Simulation summary

TlInAs2 in Cmmm, start: HSE06 | G₀W₀@HSE06 with spin-orbit coupling | margin of the class by G0W0: 0.41 eV | inversion energy by G0W0 (negative if inverted): -0.41 eV | lasting inversion energy by G0W0: -0.41 eV
WRu3Ge4 in R3, rhombohedral, neutral antisite germanium on the tungsten sublattice, pure-element reservoirs, 32-atom supercell | hybrid DFT (HSE06) (remark: doubtful: it includes the strain energy of another functional's geometry) | defect formation energy: 1.03 eV
IrNi3Cu3 in I4mm, tetragonal | MACE-MPA-0 (machine-learned potential) | bulk modulus: 188 GPa
TiCoNi2Al2 in Cmmm, orthorhombic, (010) face, 18.6 Å thick film | DFT (r2SCAN) | mean distance to the nearest neighbour: 2.474 Å | distance between the film's outermost nuclei: 16.58 Å | shortest distance between two atoms: 2.405 Å
Al4(P2S6)3 in C2, monoclinic, vacancy on the sulfur sublattice, growth environment most conducive to this defect, lattice site 4c (0.08, 0.02, 0.76) | r²SCAN+rVV10 with HSE06 band edges (remark: further charges may be stable) | formation energy with Fermi level in mid gap: 0.56 eV
BaGeTeO6 in P312, Cr on Te's site | hybrid DFT (HSE06) | transition level above valence band (+2/0): 0.97 eV | transition level below conduction band (+2/0): 4.05 eV | transition level above valence band (0/-1): 1.84 eV | transition level below conduction band (0/-1): 3.19 eV | transition level above valence band (-1/-2): 3.31 eV | transition level below conduction band (-1/-2): 1.71 eV
C18H15CrNO3 in P-1, triclinic, fluorine on the oxygen site, 2i, frac. coords. 0.41 0.1 0.03, atomic μ fixed by the host's decomposition phases | r²SCAN+rVV10 with HSE06 band edges | formation energy with Fermi level at valence band top (charge +1): 2.32 eV | formation energy with Fermi level at valence band top (charge 0): 3.77 eV | formation energy with Fermi level at valence band top (charge -1): 7.27 eV
Ge3Si5 in I-42m, tetragonal | SevenNet-0 (machine-learned potential) (remark: without LO-TO splitting) | top optical phonon: 375 cm-1
Cs2RbBAs2 in C2/c | r²SCAN+rVV10 | field gradient Vzz (Cs): 6.52 ×10²¹ V/m² | field gradient's asymmetry (Cs): 0.56 | quadrupole coupling size (Cs): 0.541 MHz | highest NQR line (Cs): 0.112 MHz | field gradient Vzz (Rb): -2.12 ×10²¹ V/m² | field gradient's asymmetry (Rb): 0.64
HfZrTaW3 in R3m, rhombohedral, (10-14) face | DFT (r2SCAN) | surface energy: 3.04 J/m2
WIrCoCu in F-43m, cubic | DFT-PBEsol | density of states within about 0.2 eV of the Fermi level: 0.592 states/eV per atom | mean Fermi velocity: 2.680 10⁵ m/s | spin polarisation near the Fermi level: 53.63 % | largest spin moment on one atom: 0.933 μB
Y6C2Se2S in C2/m, monoclinic | DFT (r2SCAN) | resistivity times mean free path along worst axis: 47.2 ×10⁻¹⁶ Ω m²
NiAsSe in Pmn2_1, orthorhombic | DFT (r2SCAN) | volume: 17.1 Å³/atom; vs expt.: NiAsSe (P213): volume 16.66 Å³/atom (diffraction)
niobium(V) oxide in P2_12_12_1, orthorhombic | DFT (r2SCAN) | isochoric specific heat at 298 K: 0.487 J/(g K)
Na4Ga3Si3O12Cl in P-43n, cubic | r²SCAN shifted to the HSE06 gap | onset of direct absorption at 10 per μm: 7.12 eV | direct absorption at 589 nm: 0.00 per μm | efficiency of an ideal solar cell 0.5 μm thick by direct absorption: 0.0 %
lithium aluminum selenide in I-42d, tetragonal | hybrid DFT (HSE06) | computed least direct gap: 3.93 eV; vs expt.: LiAlSe2 (Pna21): band gap 3.6 eV (powder, optical band gap)
Ra6PuO8 in Fm-3m, cubic | r²SCAN+U | electrons per atom (filled shells, Pu 6d): 1.6 | band centre from the valence band top (filled shells, Pu 6d): -2.76 eV | electrons per atom (filled shells, Pu 5f): 4.8 | band centre from the valence band top (filled shells, Pu 5f): -1.18 eV | electrons per atom (filled shells, O 2p): 5.3 | band centre from the valence band top (filled shells, O 2p): -2.02 eV
Hf2Co6B in Fm-3m, cubic | DFT (r2SCAN) (remark: metallic, and in good metals electrons carry most of the heat) | bulk over shear modulus: 2.23 | longitudinal sound speed: 5.57 km/s | transverse sound speed: 2.95 km/s | mean sound speed: 3.30 km/s | Debye temperature: 433 K | minimum lattice thermal conductivity: 1.2 W/(m K)
AuCu3-type GdSn3, (221) face | DFT (r2SCAN) | surface energy: 0.54 J/m2
GeSi3 in P2/m, monoclinic, (010) biaxial strain, ε = -1.5% | hybrid DFT (HSE06) | computed smallest direct gap: 0.597 eV | energy relative to the unstrained cell: 6.411 meV/atom | mean in-plane stress, positive in tension: -3.356 GPa
Sr3Ni2PuO9 in P-3m1, trigonal | r²SCAN+U | site moments (Ni): 1.43 μB | site moments (Pu): 1.48 μB
Li2BaGeSe3S in Cm, monoclinic | r²SCAN+rVV10 | electron mass (at 2° from a): 0.36 m_e | electron mass (along b): 0.45 m_e | electron mass (at 2° from the normal to the ab plane): 0.46 m_e
KCaAsS4 in P2_1/m, monoclinic | r²SCAN+rVV10 | nearest neighbours (As–S): 2.15 Å | nearest neighbours (Ca–S): 2.86 Å | nearest neighbours (K–S): 3.20 Å
GeZr2S3Se3 in P3m1, -0.75% biaxial strain in the (10-10) plane | r²SCAN+rVV10 | volume: 22.9 Å³/atom